Computed values

With SevenNet-l3i5 (machine-learned potential), we obtain for Ni5 Ta1 (P-62m) (remark: without LO-TO splitting) a highest Γ-point phonon frequency of 258 cm⁻¹.

With r²SCAN+rVV10, we obtain for K2 O6 Sb2 Th1 (P-3m1) a CBM effective mass of 1.10 mₑ.

With r²SCAN+rVV10, we obtain for amorphous Ge23Te41S36 (remark: a learned potential made the glass) a mass density ρ_m of 4.226 g/cm3, a Young's modulus (Y) of 19.153 GPa, a ⟨CN⟩ of 2.490, an average bond length d_avg of 2.449 angstrom and a formation energy per atom (E_form) of -0.111 eV atom⁻¹.

With DFT (r2SCAN), we obtain for face-centered cubic aluminum a volume per atom of 15.8 Å³ per atom. In experiments on Al (Fm-3m), the volume is 16.60 Å³/atom (diffraction).